Simulation summary

| crystal | space group | case | functional | remark | result | observed |
|---|---|---|---|---|---|---|
| SrW4O12 | Im-3m, cubic | - | r2SCAN+U | - | DOS at E_F 0.17 per eV per atom; bare electronic specific heat coefficient γ 6.6 mJ/(mol K²); density 7.41 g/cm3; DOS at the Fermi level (SOC included) 0.16 per eV per atom | - |
| BeZn2GeP2Se2 | P-4m2, tetragonal | - | r2SCAN, quasi-harmonic to first order, at constant pressure, with the electrons' part, if any | - | r2SCAN isobaric heat capacity at 300 K 176.8 J/(mol K) | - |
| 9R-BaMnO3 | - | - | r2SCAN, quasi-harmonic to first order, at constant pressure, with the electrons' part, if any | - | r2SCAN isobaric heat capacity at 300 K 99.5 J/(mol K) | - |
| LaCo2SbAs | P4/nmm, tetragonal | - | r2SCAN meta-GGA | - | energy above the hull (EAH) 137 meV atom⁻¹; atomisation energy per atom 4.40 eV/atom; DOS at E_F 0.41 per eV per atom; bare electronic specific heat coefficient γ 4.85 mJ/(mol K²); density 8.10 g/cm3; formation energy per atom including spin-orbit coupling -0.636 eV/atom | - |
| FeRhIr2 | Pmm2, orthorhombic | - | r2SCAN meta-GGA | - | energy above the hull (EAH) 53 meV atom⁻¹; atomisation energy per atom 6.16 eV/atom; DOS at E_F 0.92 per eV per atom; bare electronic specific heat coefficient γ 8.64 mJ/(mol K²); density 16.5 g/cm3; formation energy per atom including spin-orbit coupling -0.082 eV/atom | - |
| Sr2Ga2Al | C2/m, monoclinic | - | r2SCAN meta-GGA | - | energy above the hull (EAH) 26 meV atom⁻¹; atomisation energy per atom 3.03 eV/atom; DOS at E_F 0.47 per eV per atom; bare electronic specific heat coefficient γ 5.60 mJ/(mol K²); density 4.23 g/cm3 | - |
| CaGaGe | P63/mmc, hexagonal | - | r2SCAN meta-GGA | - | energy above the hull (EAH) 0.0 meV atom⁻¹; atomisation energy per atom 3.55 eV/atom; DOS at E_F 0.24 per eV per atom; bare electronic specific heat coefficient γ 1.68 mJ/(mol K²); density 4.56 g/cm3 | - |
| Ag2Cl2F | Cc, monoclinic | - | r2SCAN meta-GGA | - | energy above the hull (EAH) 36 meV atom⁻¹; atomisation energy per atom 2.64 eV/atom; DOS at E_F 0.53 per eV per atom; bare electronic specific heat coefficient γ 6.30 mJ/(mol K²); density 5.04 g/cm3 | - |
| TlCu2Se2 | I4/mmm, tetragonal | - | r2SCAN meta-GGA | - | energy above the hull (EAH) 0.0 meV atom⁻¹; atomisation energy per atom 3.30 eV/atom; DOS at E_F 0.44 per eV per atom; bare electronic specific heat coefficient γ 5.20 mJ/(mol K²); density 7.64 g/cm3; formation energy per atom including spin-orbit coupling -0.290 eV/atom | formation enthalpy = -118.6 kJ/mol (298 K, EMF of cells with a Cu+ solid electrolyte) |
| MnIr5 | Amm2, orthorhombic | - | r2SCAN meta-GGA | - | energy above the hull (EAH) 76 meV atom⁻¹; atomisation energy per atom 6.58 eV/atom; DOS at E_F 0.96 per eV per atom; bare electronic specific heat coefficient γ 13.56 mJ/(mol K²); density 20.01 g/cm3; formation energy per atom including spin-orbit coupling -0.108 eV/atom | - |
| Cu2NiSnO4 | P2/m, monoclinic | - | r2SCAN, quasi-harmonic to first order, at constant pressure, with the electrons' part, if any | - | r2SCAN isobaric heat capacity at 300 K 158.4 J/(mol K) | - |
| V3CrPt4 | I4/mmm, tetragonal | - | PBEsol+DMFT | - | electronic specific heat coefficient 27.680 mJ/(mol K²) | - |
| Heusler HfNi2Al | Fm-3m, cubic | - | PBEsol+DMFT | - | electronic specific heat coefficient 7.848 mJ/(mol K²) | Sommerfeld coefficient = 10.848 mJ/(mol K²) (Heusler) |
| MnP-type MoAs | Pnma, orthorhombic | - | PBEsol+DMFT | - | electronic specific heat coefficient 2.930 mJ/(mol K²) | - |
| Al2S2Se | Imm2, orthorhombic | - | PET-OMAD-S (machine-learned potential) | - | wavenumber of the lowest-lying optical phonon at the Brillouin zone centre (negative if imaginary) 61.75 cm^-1; directionally averaged linear coefficient of thermal expansion (CTE) at 300 K 13.44 ×10⁻⁶ K⁻¹; Grüneisen γ(300 K) 0.861; isobaric heat capacity C_p at T = 300 K 108.80 J/(mol K); S(298.15 K) 133.05 J/(mol K) | - |
| Ti2FeCo9 | P4/mmm, tetragonal | - | PBEsol+DMFT | - | electronic specific heat coefficient 76.27 mJ/(mol K²) | - |
| ZrNb2 | P-3m1, trigonal | temperature: 300 | self-consistent phonons (a learned potential corrected by r2SCAN+D4, on DFT's structure as the potential relaxed it when warm) | - | SCPH vibrational entropy S_vib at 300 K (r2SCAN-corrected potential) 114.3 J/(mol K); dynamical stabilization temperature (SCPH, r2SCAN-corrected potential) 0.0 K; σ^A (300 K, SCPH, r2SCAN-corrected MLIP, no zero-point motion) 0.18 | - |
| VSn2TaTe7Se | Pm, monoclinic | - | PBEsol+DMFT | - | electronic specific heat coefficient 15.97 mJ/(mol K²) | - |
| amorphous Zr67B22Nb11 | - | - | r2SCAN meta-GGA | a learned potential made the glass | electronic density of states at the Fermi energy 0.85 per eV per atom; bare Sommerfeld coefficient 2.4 ×10⁻⁴ k_B/K per atom | - |
| chalcopyrite MgSiP2 | - | - | r2SCAN meta-GGA | - | directionally averaged linear coefficient of thermal expansion (CTE) at 300 K 3.168 ×10⁻⁶ K⁻¹; Grüneisen γ(300 K) 0.455; isobaric heat capacity C_p at T = 300 K 82.80 J/(mol K); S(298.15 K) 86.80 J/(mol K) | - |
| CuMnSb2Se5 | Cmc21, orthorhombic | - | r2SCAN+rVV10 | - | energy above the hull (EAH) 49 meV atom⁻¹; atomisation energy per atom 3.34 eV/atom; DOS at E_F 0.33 per eV per atom; bare electronic specific heat coefficient γ 7.02 mJ/(mol K²); density 5.85 g/cm3; formation energy per atom including spin-orbit coupling -0.366 eV/atom | - |
| LaPd2SbP | P4/nmm, tetragonal | - | r2SCAN meta-GGA | - | energy above the hull (EAH) 5 meV atom⁻¹; atomisation energy per atom 4.65 eV/atom; DOS at E_F 0.30 per eV per atom; bare electronic specific heat coefficient γ 3.50 mJ/(mol K²); density 8.16 g/cm3; formation energy per atom including spin-orbit coupling -1.034 eV/atom | - |
| Sb2Se2S | R-3m, rhombohedral | element: Sb | r2SCAN+rVV10, harmonic, at constant volume | - | C_V(298 K) from r2SCAN harmonic phonons 121.0 J/(mol K) | - |
| Ba3AgAs4 | Immm, orthorhombic | - | r2SCAN+rVV10 | - | energy above the hull (EAH) 105 meV atom⁻¹; atomisation energy per atom 3.73 eV/atom; DOS at E_F 0.20 per eV per atom; bare electronic specific heat coefficient γ 3.76 mJ/(mol K²); density 5.41 g/cm3 | - |